Th2TeS [P6_3/mmc] by r²SCAN+rVV10 → calculated band gap 0.00 eV
Sc5Co [C2/m], (001) in-plane biaxial strain of +0.5% by DFT (r2SCAN) → calculated band gap 0.00 eV
Sr2Sn [Fm-3m] by hybrid DFT (HSE06) → calculated band gap 0.91 eV
trigonal Te, based on the r²SCAN-rVV10 crystal structure by evGW0 → calculated band gap 0.55 eV; vs measured: band gap = 0.33 eV (298 K)
Cu3SbTe4 [C2/m] by DFT-PBEsol → calculated band gap 0.00 eV
delafossite PtCoO2, (0001) in-plane biaxial strain of +1.2% by hybrid DFT (HSE06) → calculated band gap 0.00 eV; vs measured: unstrained PtCoO2 (delafossite 3R, R-3m): band gap = 0 eV (metallic, no gap)
Sr2FePdO6 [R-3] by hybrid DFT (HSE06) → calculated band gap 0.00 eV
Rb2Pu3O8(SeO3)2 [P-1] by hybrid DFT (HSE06) → calculated band gap 2.71 eV
ScHgZnAl [F-43m] by DFT-PBEsol → calculated band gap 0.00 eV
Sn2GeSiO8 [Cmmm] by hybrid DFT (HSE06) → calculated band gap 3.45 eV
CuBS2 [Pca2_1] by hybrid DFT (HSE06) → calculated band gap 3.10 eV; vs measured: CuBS2 (I-42d): band gap = 3.61 eV (powder, UV-Vis diffuse reflectance)
AgCuBi [I4/mmm], -1.2% uniaxial strain parallel to [100] by DFT-PBEsol → calculated band gap 0.00 eV
Zr4Ir3Co [Pm] by DFT (r2SCAN) → calculated band gap 0.00 eV
Cs2RuCl6 [Fm-3m], (110) surface, 14.3 Å film by hybrid DFT (HSE06) → calculated band gap 1.53 eV
La3Ni7Cu2 (100) [C2/m], 12.3 Å thick by HISS → calculated band gap 0.00 eV
Rh [Fm-3m], -1.2% uniaxial strain parallel to [111] by DFT-PBEsol → calculated band gap 0.00 eV; vs measured: unstrained Rh (Fm-3m): band gap = 0 eV (a metal, no gap)
Ca2Nb2O7 [C2/m] by hybrid DFT (HSE06) → calculated band gap 5.77 eV; vs measured: Ca2Nb2O7 (phase not stated): band gap = 4.3 eV (powder)
TlF, isolated sheet by HSEsol → calculated band gap 4.49 eV
Ni6O7 [P-1] by hybrid DFT (HSE06) → calculated band gap 1.69 eV
HfZrPtSe6 [P3m1], +1% biaxial strain parallel to (0001), zero out-of-plane strain by hybrid DFT (HSE06) → calculated band gap 0.61 eV
Zr6In2N [Fm-3m] by hybrid DFT (HSE06) → calculated band gap 0.00 eV
Cu2MgGeTe4 [I-4] by hybrid DFT (HSE06) → calculated band gap 0.64 eV
Ba5Sb4 [Cmce] by hybrid DFT (HSE06) → calculated band gap 0.78 eV
NaLi2BO3 [P2_1/c] by hybrid DFT (HSE06) → calculated band gap 5.90 eV
HfIr5Al4 (110) [P4/mmm], 6.3 Å thick by BEEF-vdW → calculated band gap 0.00 eV
B1 BeTe by hybrid DFT (HSE06) → calculated band gap 0.00 eV; vs measured: BeTe (F-43m): band gap = 2.8 eV (indirect)
GaBrI2 [P-1], P = 4 GPa by GW (G0W0 from HSE06) → calculated band gap 3.41 eV
CsRbHfSe3 [C2/c] by hybrid DFT (HSE06) → calculated band gap 2.59 eV
Ba4P2O [I4/mmm] by hybrid DFT (HSE06) → calculated band gap 1.28 eV
BaRhInSn [R3m] by DFT (r2SCAN) → calculated band gap 0.00 eV
FrHgSn [Cm] by hybrid DFT (HSE06) → calculated band gap 0.00 eV
Hf2S2SeTe [Cm], P = 1 GPa by DFT (LDA) → calculated band gap 0.00 eV